The first ionization energy is 5.43 eV for lutetium (Lu) and 6.63 eV for zirconium (Zr).